Calculated properties

When NbCoAs (space group Pnma) (compare: mixture) is calculated with GGA-PBE, the equilibrium volume V0 (GGA-PBE) is 14.09 Å³/atom, the PBE formation energy is -0.524 eV per atom and the maximum atomic magnetic moment (PBE) is 0.00 μB.
We ran MS2 on FeSi-type RuSi (space group P213) and found that its calculated Eg^dir is 0.446 eV. In experiments on RuSi (P213), the band gap is 0.31 eV (activated resistivity).
When LuVC2 (space group P63/mmc) is calculated with a learned potential, quasi-harmonic to first order, on a structure that the potential relaxed and DFT didn't, the average linear thermal expansion coefficient at 300 K (machine-learning potential) is 5.8 ppm/K, the average coefficient of linear thermal expansion between 300 and 1000 K from a machine-learned interatomic potential is 7.1 ppm/K, the Grüneisen γ (300 K, ML potential) is 1.32, the thermal pressure coefficient at 300 K from a machine-learning potential is 3.49 MPa/K, the axial thermal expansivity along a at T = 300 K using a machine-learned force field is 5.9 ppm/K and the MLIP-predicted axial thermal expansion coefficient αb at 300 K is 5.9 ppm/K.
When NiCoF5 (space group C2) is calculated with r²SCAN+U, the density is 4.47 g/cm³ and the formation energy with respect to competing phases is 39 meV/atom.
When CsZnCl3 (space group #221) is calculated with HSE06, the calculated minimum direct band gap is 3.19 eV.
We ran r²SCAN+U+rVV10 on Mn2FeCl6 (space group P2/m) and found that its maximum local magnetic moment is 4.47 μB, its magnetization is 0.60 T and its ferromagnetic stabilization energy relative to the lowest competing magnetic order is -17 meV per magnetic atom.
We ran GGA-PBEsol on 2H-NbS2 (space group P63/mmc) and found that its density is 4.70 g/cm³ and its N(EF) is 0.88 per eV per atom. As measured, it has a density of 4.41 g/cm³ (hexagonal).
When CrB-type NbB (space group #63) ([010] axis strained by +1%, remaining dimensions unchanged) is calculated with SevenNet-0 (machine-learned potential), the lowest zone-centre optic mode frequency (negative when imaginary) is 127.5 1/cm.
We ran r²SCAN on rhombohedral perovskite LaCuO3 and found that its D(E) averaged from about 0.2 eV below to about 0.2 eV above EF is 0.252 states/eV per atom.
We ran r²SCAN+rVV10 on Sr2Lu5As5 (space group #139) and found that its density is 7.15 g/cm³, its formation energy with respect to competing phases is 37 meV/atom, its cohesive energy Ec is 4.90 eV per atom and its N(EF) is 0.22 per eV per atom.
We ran r²SCAN on CaTiS2 (space group #166) and found that its density is 3.27 g/cm³, its formation energy with respect to competing phases is 151 meV/atom and its cohesive energy Ec is 5.07 eV per atom.
We ran WC on the (001) surface plane of KCl (t_film = 15.6 Å) (remark: doubtful: it includes the strain energy of another functional's geometry) and found that its specific surface energy is 0.11 J/m2. As measured, the (001) surface of KCl (Fm-3m) has a surface energy of 0.11 J/m² ((001) face, extrapolated to 0 K, cleavage or contact angle).
When KNa2BO3 (space group #59) is calculated with r²SCAN, the net magnetic moment μ is 0.00 μ_B/atom.
We ran GGA-PBE on Mn(TeO3)2 (space group #14) and found that its maximum local magnetic moment is 2.39 μB, its magnetization is 0.00 T and its ferromagnetic stabilization energy relative to the lowest competing magnetic order is -3 meV per magnetic atom.
When Na2LiNiSbO5 (space group #2) is calculated with a learned potential, on a structure that the potential relaxed and DFT didn't, the mean atomic volume of the structure optimised with a machine-learned potential and not with DFT is 10.50 Å³/atom, the formation energy from a machine-learning potential on its own relaxed structure without DFT relaxation is -1.846 eV per atom and the ML-potential decomposition energy (negative if stable, structure relaxed by the potential and not by DFT) is 24 meV/atom.
When infinite-layer SrFeO2 is calculated with HSE06, the calculated minimum direct band gap is 2.13 eV and the density is 5.27 g/cm³.